DFT results

DFT-PBEsol run on β-K₂CO₃, neutral Cu in an interstitial position, 36-atom supercell (remark: doubtful: the result may have an error that comes from the set-up or the analysis) finished: maximum spin magnetic moment on a single atom = 0.122 μ_B
r2SCAN+rVV10 run on Tl₂Te₃ in C2/c, #15, gap: own, wavelength: 589, thickness: 500 finished: birefringence at 589 nm = 1.082
r2SCAN+rVV10 run on cubic Sn₂K₂O₃ finished: effective hole mass mh* along the direction of largest mass = 0.25 m_e, energy separation between the highest and second-highest valence bands at the VBM k-point = 2.31 eV, smallest vertical gap to the next band up among states near the conduction band edge = 0.00 eV, minimum VB1–VB2 splitting over states near the VBM = 2.16 eV, absolute CBM offset between spin channels = 0.00 eV, energy separation between the VBM and the opposite-spin valence band edge = 0.00 eV
DFT (r2SCAN) run on NiPd in R-3m finished: largest atom-resolved magnetic moment = 1.07 μ_B, magnetic polarization J = 0.51 T, modulus of the electron spin polarization P(EF) = 71 %, energy of the lowest non-ferromagnetic order relative to the ferromagnetic state = 10.5 meV per magnetic atom
PW91 run on ordered Si₀.₅Sn₀.₅ (112̄0) in R3̄m, #166, 6.4 Å layer with hydrogen surface passivation finished: CBM depth below vacuum = 3.49 eV
DFT (r2SCAN) run on HfMoTi2N4 in I-4m2, on the lattice of HfZrTi2N4 finished: density of electronic states g(E) within roughly 0.2 eV on either side of the Fermi level = 0.616 states/eV per atom
DFT (r2SCAN) run on Cs₂PoSeS in Cc, #9 finished: E_form = -0.99 eV per atom
r2SCAN with independent particles and HSE06's gap, at 589 nm run on AgMoO₆As in Pnma, #62 finished: refractive-index anisotropy Δn at 589 nm (when below the direct energy gap) = 0.210, refractive index at 589 nm (for photon energies below the direct gap) = 2.12
r2SCAN with independent particles and r2SCAN's gap run on Zn₄N₂Te in I4̄, #82 finished: high-frequency dielectric constant ε∞ in the independent-particle approximation = 6.73, difference in optical absorption threshold between polarizations = 0.22 eV
r2SCAN+rVV10 run on LuSBr in Pmmn, #59 finished: ρ_calc = 5.77 g cm⁻³, decomposition energy ΔEd (compound minus competing phases) = -16 meV/atom, E_coh = 5.28 eV per atom; vs experimental value: density = 5.67 g/cm³ (FeOCl type, X-ray density)
DFT-PBEsol run on BaPtP in P-6m2 finished: magnetic moment per atom = 0.00 μB/atom
DFT (r2SCAN) run on NaIO₄ in P2₁/c, #14 finished: E_form = -0.68 eV per atom; vs experimental value: NaIO4 (I41/a): formation enthalpy = -429.3 kJ/mol (298.15 K)
r2SCAN+rVV10 run on GaSe in P3̄m1, #164 finished: average volume per atom = 24.6 Å³ per atom; vs experimental value: GaSe (P63/mmc): volume = 24.13 Å³/atom (diffraction)
PBE+D3(BJ) run on As₂Se₃ in C2/m, #12, isolated sheet, 2 monolayers finished: energy of cleavage = 0.51 J/m²
GW (G0W0 from r2SCAN) run on GaScZn₃O₆ in R3m, #160 finished: theoretical band gap = 3.89 eV
r2SCAN+U run on MnThI6 in P-31c (remark: the magnetic order is undecided) finished: largest atom-resolved magnetic moment = 4.65 μ_B, magnetic polarization J = 0.00 T, energy of the lowest non-ferromagnetic order relative to the ferromagnetic state = 0.0 meV per magnetic atom
PET-OMAD-S (machine-learned potential) run on ordered ZnSe₀.₅S₀.₅ in P4̄m2, #115 finished: Hill-averaged shear modulus GH = 30.65 GPa, polycrystalline Young's modulus (Hill) = 80.15 GPa, highest phonon frequency at q = 0 for the cell used in the calculation = 299.5 cm⁻¹, energy relative to the composition-weighted average of ZnSe and ZnS in their F4̄3m forms = 8.975 meV/atom, polycrystalline Poisson's ratio ν (Hill average) = 0.307, polycrystalline longitudinal sound velocity = 4.772 km s⁻¹
r2SCAN+rVV10 run on VNiO₃ in R3̄, #148 finished: ρ_calc = 5.46 g cm⁻³, decomposition energy ΔEd (compound minus competing phases) = 12 meV/atom
r2SCAN+U run on CuCoF6 in C2/m finished: ρ_calc = 4.05 g cm⁻³, decomposition energy ΔEd (compound minus competing phases) = 11 meV/atom
HSEsol run on NbIn₂CsSe₆ in P1, #1 finished: theoretical smallest direct gap = 2.18 eV, ρ_calc = 4.92 g cm⁻³
r2SCAN+rVV10 run on Bi₂Pd (111) in Fm3̄m, #225 finished: surface energy σ = 0.70 J/m²
PBE+D3(BJ) run on GaAlTe2 in P3m1, sheet, 1 layer finished: energy of cleavage = 0.30 J/m²
r2SCAN+rVV10 run on NaSbSe₂ in P4₁22, #91 finished: average volume per atom = 26.3 Å³ per atom
PBEsol+U+V (U and V by linear response) run on VTiF₆ in P312, #149, element: V finished: largest atomic magnetic moment from PBEsol+U+V = 2.24 μ_B
DFT (LDA) run on antiperovskite AlSc₃C in Pm3̄m, #221 finished: E_form = -0.64 eV per atom
DFT (r2SCAN) run on IrPSe in Pmn2₁, #31 finished: compression modulus = 178 GPa
DFT (r2SCAN) run on UZnBa₂O₆ in Fm3̄m, #225 finished: compression modulus = 122 GPa
DFT-PBEsol run on Mg₂CaN₂ in P3̄m1, #164 finished: ρ_calc = 2.976 g cm⁻³, ⟨dNN⟩ = 2.209 angstrom, a = 3.528 angstrom, c-axis lattice parameter = 6.043 angstrom, average of the 7 shortest interatomic distances from the N site = 2.341 angstrom; vs experimental value: a = 3.54, c = 6.091 Å
DFT (r2SCAN) run on WNbCsO₆ in Cc, #9 finished: theoretical band gap = 3.46 eV; vs experimental value: WNbCsO6 (alloy, Fd-3m): band gap = 3.5 eV (diffuse reflectance)
r2SCAN+rVV10 run on cubic Sb₂O₃ finished: ρ_calc = 5.67 g cm⁻³, decomposition energy ΔEd (compound minus competing phases) = -32 meV/atom, E_coh = 4.27 eV per atom; vs experimental value: density = 5.5 g/cm³ (senarmontite, specific gravity of mineral); Sb2O3 (phase not stated): cohesive energy = 4.0547 eV per atom (0 K)
r2SCAN+D4 run on CuLuTe₂ in P3m1, #156 finished: ρ_calc = 7.59 g cm⁻³, decomposition energy ΔEd (compound minus competing phases) = 41 meV/atom
HSE06@PBE run on H₃OF in Pnma, #62, isolated sheet, 1-layer finished: theoretical minimum direct band gap = 9.200 eV